Simulation summary

Task: estimate the DFT-PBE result for the barium iridium iodide Ba2Ir2I (space group R-3m).
Answer: formation energy -0.79 eV/atom

Q: What does r2SCAN+U give for the lanthanum uranium oxide La2U2O9 (space group P-3m1)?
A: The density is 7.55 g/cm³ and the energy above competing phases is 246 meV/atom.

Q: What does DFT-HSE06 give for BaLaMgTaO6 (space group I-4)?
A: The magnetic moment is 0.00 μB/atom.

Q: What does r2SCAN+U+rVV10 give for MnTiI2Cl2 (space group C2/c) (remark: the magnetic order is undecided)?
A: The largest atomic moment is 4.48 μB and the magnetisation is 0.00 T.

As measured, KInS2 (C2/c) has a volume of 27.91 Å³/atom (diffraction).
Q: What does DFT-r2SCAN give for TlSe-type KInS2?
A: The volume is 25.7 Å³/atom.

Task: estimate the DFT-PBEsol result for CsCl-type LiHg (remark: without LO-TO splitting).
Answer: highest zone-center phonon 275 cm-1

Task: estimate the r2SCAN+U result for Na2Ni3O6(O2) (space group P-1).
Answer: density 3.54 g/cm³ and states at Fermi level 0.36 per eV per atom

Task: estimate the DFT-HSE06 result for NaBaPO4 (space group P3m1).
Answer: theoretical band gap 6.47 eV

Task: estimate the DFT-PBEsol result for WMoC2 (space group Imm2).
Answer: density of states within about 0.2 eV of the Fermi level 0.181 states/eV per atom, mean Fermi velocity 5.472 10⁵ m/s, Drude plasma energy (mean over directions) 3.792 eV and resistivity times mean free path, ρλ (mean over directions) 19.66 10⁻¹⁶ Ω m²

Task: estimate the PBEsol+DMFT at 600 K result for LaYNi2O6 (space group R3) (double counting: following, kelvin: 600).
Answer: magnetic ions' share of the states at the poorer edge of that gap 14 %

Task: estimate the DFT-r2SCAN result for ScMoNi6 (space group Pmm2).
Answer: magnetic moment 0.00 μB/atom

Task: estimate the r2SCAN+rVV10 result for Cs2BiIO6 (space group Fm-3m).
Answer: formation energy -1.14 eV/atom